Calculated properties

crystal; space group; system; method; calculated energy gap [eV]; experiment
ordered CdS₀.₅Te₀.₅; #31; (100)-oriented surface, thickness t = 6.5 Å; HSE06; 2.5; -
demicheleite-(Br) (BiSBr); -; -; GW (G₀W₀@PBEsol); 2.7; band gap 1.95 eV (experimental value quoted from Springer Materials)
Na₆CdSi₂; #12; -; r2SCAN; 0.1; -
CrVO₃; #2; -; r2SCAN+U; 1.1; -